DFT results

ordered Na0.5Li0.5H [P4/mmm] by PBEsol => speed of sound (shear waves, polycrystal) 4.773 km s⁻¹, elastic-constant Debye temperature T_D 698.6 K
MgFe2O4 (magnesium ferrite) [Imma] by r2SCAN0 => shear modulus (isotropic average) 91.6 GPa, effective isotropic Young modulus Y 238 GPa, Poisson's ratio (polycrystalline average) 0.301; vs expt.: MgFe2O4 (alloy, Fd-3m): shear modulus = 80.1 GPa (ultrasonics at 300 MPa)
CH3EuO7S [P43] by r2SCAN+rVV10 => stiffness matrix element C16 3.5 GPa
MnIn2Zr2S6 [C2/m] by r2SCAN and PBEsol+U => frequency of the strongest IR mode 163 cm^-1, integrated IR intensity (strongest peak) 2379 km/mol, total IR intensity 8276 km/mol, highest polar LO phonon frequency 332 cm^-1
RbKHgF6 [P3m1] by r²SCAN => atomic volume 16.4 Å3/atom
SnTeSe4 [P2/m] by r2SCAN + SOC (remark: The undoped crystal's own electrons and holes change the coefficient by 10 μV/K or more up to 10²⁰ per cm³ at 300 K, up to 10²⁰ at 600 K and up to 10²¹ at 900 K, and the second set's often at heavier doping and lower temperature too. Those values hang on the overlap, and on giving electrons and holes the same relaxation time. r2SCAN can close a real gap. HSE06 gives these bands a gap of 0.22 eV) => undoped σ/τ along the least conducting axis at 300 K 2.0 ×10¹⁸ per Ω m s, undoped σ/τ along the least conducting axis at 600 K 4.7 ×10¹⁸ per Ω m s, undoped σ/τ along the least conducting axis at 900 K 8.1 ×10¹⁸ per Ω m s
ordered CsI0.5Br0.5 [R-3m] by r2SCAN + SOC => magnitude of the valence-band spin splitting 0.00 meV, valence-band spin-splitting coefficient α 0.00 eV Å, spin-orbit-induced spin splitting in the conduction band 0.00 meV, spin-splitting coefficient α_CB 0.00 eV Å
NaEuP2S6 [P-1] by r²SCAN => mean Bader effective charge Q_B of Na 0.89 e, mean Bader effective charge Q_B of Eu 1.79 e, mean Bader effective charge Q_B of P 1.40 e, mean Bader effective charge Q_B of S -0.91 e
LaIrIn2 [Cmcm], (001) surface, 12.2 Å film by PBEsol => computed energy gap 0.00 eV
ordered Mg0.25Zn0.75Se0.75Te0.25 [P3m1], ε_biax = +1% in the (11-20) plane, all other strains zero by HSE06 (remark: without LO-TO splitting) => highest phonon wavenumber at q = 0 (without LO–TO splitting) 295 cm^-1
Cu3AsS4 [I-42m], interstitial Cu, in the growth that favours it most by r2SCAN with HSE06 band edges (remark: further charges may be stable) => E_form (E_F at midgap) 1.61 eV
CuZnSn2As4 [I-4] by r2SCAN+rVV10 => imaginary part of the dielectric constant due to interband transitions at 3 eV 8.9, imaginary part of the dielectric constant due to interband transitions at 5 eV 12
NbRu2Au [P4/mmm] by r²SCAN => atomic volume 15.2 Å3/atom
Sr5As2OSe [Cmc21] by r2SCAN+rVV10 => stiffness matrix element C11 89.5 GPa, stiffness matrix element C12 33.8 GPa, stiffness matrix element C13 34.9 GPa, stiffness matrix element C22 55.6 GPa, stiffness matrix element C23 24.8 GPa, stiffness matrix element C33 51.0 GPa
Li2MgHgF6 [R3], +2% uniaxial strain along [0001] by PBEsol => softest optical mode frequency at q = 0 (negative if unstable) 97.46 cm^-1, mean clamped-ion dielectric constant 2.540, polarization-averaged long-wavelength refractive index 1.594, optical anisotropy Δn (n_e − n_o) -0.010
herderite (CaBe(PO4)F) by r²SCAN => vibrational contribution to the free energy at 50 K 94 meV/atom, vibrational contribution to the free energy at 100 K 93 meV/atom, vibrational contribution to the free energy at 200 K 86 meV/atom, vibrational contribution to the free energy at 298 K 74 meV/atom, vibrational contribution to the free energy at 600 K 6 meV/atom, vibrational contribution to the free energy at 1000 K -136 meV/atom
Hf2GaP [P63/mmc] by HSE06 => bulk elastic modulus 125 GPa
BaMo0.7Sn0.3(PO4)2 [P-1], random alloy by r2SCAN+U => ΔE_mix 0.4 meV/atom, alloy interaction parameter 0.021 eV per shared site, volumetric mass density 4.19 g/cm³, volume in excess of the Vegard's law prediction 0.0 %
BaBi2B4O10 [P21/c], (001)-oriented surface, outermost layer O, subsurface BO3, BiO, BaBi, O, B, 2 B, O, O, 2 O, 2 O, O, O, 2 B, B, O and BaBi2O by r²SCAN => shift of the outer O atoms toward the vacuum, relative to the slab midplane 0.04 Å
Rb2TlTaS4 [I-4] by r2SCAN+rVV10 => closest Ta–S contact distance 2.28 Å, closest Tl–S contact distance 3.01 Å, closest Rb–S contact distance 3.19 Å
CuGa2AsSe2 [I-4m2] by HSE06 + SOC => undoped a-axis Seebeck coefficient at 600 K -471 μV K⁻¹, undoped a-axis Seebeck coefficient at 900 K -305 μV K⁻¹, S_c (undoped, 600 K) -515 μV K⁻¹, S_c (undoped, 900 K) -338 μV K⁻¹
Hg2CdTe3 [Cc] by HSE06 => computed energy gap 0.48 eV
NiRuIr4 [Pmmm] by r²SCAN => mean Bader effective charge Q_B of Ni 0.30 e, mean Bader effective charge Q_B of Ru 0.28 e, mean Bader effective charge Q_B of Ir -0.14 e
K2Hg(BrO3)2(NO3)2 [Pnnm] by r²SCAN => principal EFG component V_zz at the K site -0.86 ×10²¹ V/m², asymmetry parameter η of the K EFG tensor 0.51, size of the K NMR quadrupolar coupling C_Q 1.26 MHz, highest K NQR frequency 0.657 MHz
ordered Sc0.6In0.2Ga0.2N [Imm2] by LDA => computed energy gap 0.86 eV
BaIrIn6 [Immm], (011)-oriented surface by r²SCAN => work function φ 2.76 eV
PdGe2Te4 [R-3m] by r2SCAN+rVV10 => ω_p 2.28 eV, r.m.s. Fermi speed 3.27 ×10⁵ m/s, product of resistivity and mean free path 36.2 ×10⁻¹⁶ Ω m², min. plasma freq. 1.81 eV, Drude plasma energy (maximum over directions) 2.48 eV, product of bulk resistivity and mean free path (ρ_0λ) along the optimal axis 33.9 ×10⁻¹⁶ Ω m²
Ca2FeNpO6 [P-1] by r2SCAN+U => VB effective density of states at 300 K 3.6e+20 cm^-3, E(VB) − E(VB−1) in the spin channel of the valence-band maximum 1.85 eV, energy spacing ΔE between the α- and β-spin valence-band tops 0.66 eV
NbCoCuAl [F-43m] by r2SCAN + SOC => m_orb(Nb) for M ∥ [110] 0.001 Bohr magnetons
MoSeTe/MgAl2S4 vdW heterojunction by HSE06 with r2SCAN's spin-orbit shift => computed band gap E_g of MgAl2S4 3.02 eV, computed band gap E_g of MoSeTe 1.59 eV
Ti3Mn4GaH [P4/mmm] by r²SCAN => bulk elastic modulus 82 GPa
YAm3Ti4O12 [P1] by r2SCAN+U => modulus of the Am atomic spin moment with SO coupling 5.67 Bohr magnetons, total spin magnetic moment with spin-orbit coupling 6.12 μB per formula unit